{"formula": "PbHg4S3Se2", "sg": "C2/m", "xc": "PET-OMAD-S (machine-learned potential)", "cell volume per atom [Å³ per atom]": 22}
{"formula": "WFe2", "sg": "P63/mmc", "xc": "r²SCAN", "density of electronic states at ε_F [per eV per atom]": 0.66}
{"formula": "monoclinic C₁₂H₁₂I₂N₂Zn", "sg": "#15", "xc": "r²SCAN+rVV10", "H–C nearest-neighbor distance [Å]": 1.08, "N–C nearest-neighbor distance [Å]": 1.34, "N–Zn nearest-neighbor distance [Å]": 2.03, "Zn–I nearest-neighbor distance [Å]": 2.55}
{"formula": "orthorhombic Zr₄AsP₂", "sg": "#63", "xc": "r²SCAN", "formation energy [eV/atom]": -1.3}
{"formula": "tetragonal Al₄Ir₈WMo₂Nb", "sg": "#139", "xc": "PET-MAD-S 1.6 (machine-learned potential)", "formation energy [eV/atom]": -0.7}
{"formula": "monoclinic BiNiTi₃", "sg": "#11", "xc": "r²SCAN", "stiffness coefficient c46 [GPa]": 11.4}
{"formula": "triclinic TlIBr₆", "sg": "#2", "xc": "r²SCAN", "directionally averaged hole effective mass (harmonic mean) [m_e]": 1.097}
{"formula": "tetragonal SmSF", "sg": "#129", "case": "under 4 GPa", "xc": "mTASK", "magnetic moment per atom [Bohr magnetons per atom]": 1.7}
{"formula": "anti-K2NiF4-type Ca₄P₂O(001) on tetragonal Ba₂ZnN₂(001)", "xc": "r²SCAN+rVV10 with HSE06 band edges", "hole barrier from Ca₄P₂O into Ba₂ZnN₂ [eV]": -0.07, "electron barrier from Ba₂ZnN₂ into Ca₄P₂O [eV]": 0.78}
{"formula": "monoclinic ThPb₃Na₂S₆", "sg": "#12", "xc": "r²SCAN+rVV10", "cell volume per atom [Å³ per atom]": 25}
{"formula": "tetragonal MnK₂Cl₅", "sg": "#107", "xc": "r²SCAN+U+rVV10", "electron band mass [m_e]": 3.80}
{"formula": "2H-tungsten(IV) sulfide", "sg": "#194", "case": "S monovacancy (VS)", "xc": "r²SCAN+rVV10 with HSE06 band edges", "luminescence band width at room temperature for capture of a hole by the defect with charge -1 [eV]": 0.18}
{"formula": "MnIr2In4", "sg": "R-3m", "xc": "BEEF-vdW", "remark": "not the ground state", "formation energy [eV/atom]": -0.1}
{"formula": "a-O₀.₆Al₀.₄", "case": "Ni interstitial (Niᵢ), ⟨…⟩ over sites", "xc": "HSE06", "remark": "this method failed its lab check; a learned potential made the glass", "effective correlation energy U for charge state +2 [eV]": 2.65, "effective correlation energy U for charge state +1 [eV]": 1.72}
{"formula": "FeVAsO6", "sg": "P42nm", "xc": "r²SCAN+U shifted to the HSE06 gap", "long-wavelength refractive index": 2.34, "high-frequency dielectric constant ε_∞": 5.48, "refractive index n (λ = 589 nm)": 2.47, "static electronic birefringence": 0.130, "birefringence at 589 nm": 0.142, "reciprocal dispersive power": 13}
{"formula": "monoclinic C₁₂H₁₃ClO", "sg": "#9", "xc": "HSE06", "calculated smallest valence-to-conduction band separation at the same k-point [eV]": 3.80, "calculated E_gap with SO coupling [eV]": 3.80}
{"formula": "orthorhombic VO(AsO₄) (vanadyl arsenate)", "sg": "#62", "xc": "r²SCAN shifted to the HSE06 gap", "real part of the refractive index for E ∥ a at 589 nm": 2.11, "refractive index at 589 nm for light polarized along b": 2.08, "refractive index n_c at 589 nm": 2.13}
{"formula": "monoclinic In₅Rh₂Sc₄", "sg": "#10", "xc": "r²SCAN", "compression modulus [GPa]": 79}
{"formula": "triclinic C₆H₈Li₂O₄(001) surface", "sg": "#2", "case": "H-terminated, with H and 2 H beneath", "xc": "r²SCAN+rVV10", "outward relaxation of surface H atoms relative to the slab center [Å]": -0.06}
{"formula": "cubic PbTiO3", "sg": "Pm-3m", "case": "(100) surface", "xc": "r²SCAN", "surface ionisation energy [eV]": 5.6, "experiment": "PbTiO3 (P4mm): surface ionisation energy = 6.9 eV (valence band maximum relative to vacuum)"}
{"formula": "ilmenite-type ZnGeO3", "sg": "R-3", "xc": "r²SCAN", "minimum swap energy ΔE_swap over pairs of unlike atoms [eV]": 1.68}
{"formula": "orthorhombic WTa₂Si₆", "sg": "#21", "xc": "PET-MAD-S 1.6 (machine-learned potential)", "lowest optical phonon frequency at Γ (imaginary shown as negative) [cm^-1]": 131.2}
{"formula": "orthorhombic GaPt₃Pd", "sg": "#63", "xc": "r²SCAN", "4d orbital population per Pd atom (occupied states)": 9.2, "Pd 4d-band center vs. E_F (occupied states) [eV]": -3.07, "5d orbital population per Pt atom (occupied states)": 9.0, "Pt 5d-band center vs. E_F (occupied states) [eV]": -3.29, "4s orbital population per Ga atom (occupied states)": 1.2, "Ga 4s-band center vs. E_F (occupied states) [eV]": -7.45}
{"formula": "monoclinic MnH₂P₄O₁₂", "sg": "#14", "xc": "r²SCAN+U", "electron band mass [m_e]": 0.53}
{"formula": "tetragonal InRh₂Pu₂", "sg": "#127", "xc": "r²SCAN", "remark": "metallic, and in good metals electrons carry most of the heat", "bulk/shear modulus ratio": 3.72, "longitudinal acoustic velocity [km/s]": 3.34, "S-wave velocity V_S [km/s]": 1.49, "average acoustic velocity [km/s]": 1.68, "θ_Debye [K]": 180, "amorphous limit of the lattice thermal conductivity [W/m·K]": 0.46}
{"formula": "SrAu5", "sg": "R32", "xc": "r²SCAN", "density of electronic states at ε_F [per eV per atom]": 0.26}
{"formula": "Ni3Co", "sg": "P63/mmc", "case": "-2.4% biaxial strain in the (0001) plane", "xc": "r²SCAN", "density of states within about 0.2 eV of the Fermi energy [states/eV per atom]": 1.146, "spin polarisation near the Fermi level [%]": -76.27, "maximum atom-resolved spin moment [Bohr magnetons]": 2.056, "energy difference ΔE with respect to the unstrained lattice [meV per atom]": 18.94, "average of the two in-plane principal stresses (tension taken as positive) [GPa]": -12.82, "experiment": "unstrained Ni3Co (alloy, Fm-3m): ordered moment = 1.9 μB (for Co, neutron diffuse scattering)"}
{"formula": "tetragonal PtCoFe₂", "sg": "#123", "xc": "r²SCAN", "Fermi-level DOS including spin-orbit effects [per eV per atom]": 0.47, "E_coh (SOC) [eV/atom]": 4.96}
{"formula": "zircon-type cerium(IV) orthosilicate", "xc": "r²SCAN", "energy above hull (E_hull) [meV per atom]": 22, "E_coh [eV/atom]": 6.68, "crystallographic density D_x [g/cm³]": 5.06}
{"formula": "orthorhombic PdMg₄Y(101) surface", "sg": "#51", "xc": "r²SCAN", "specific surface energy [J m-2]": 1.0}
{"formula": "orthorhombic SbAu₃", "sg": "#59", "xc": "LDA", "density of states within about 0.2 eV of the Fermi energy [states/eV per atom]": 0.370}
{"formula": "monoclinic Gd₃Te₂Se₂", "sg": "#12", "xc": "HSE06", "calculated band-gap energy [eV]": 0.0}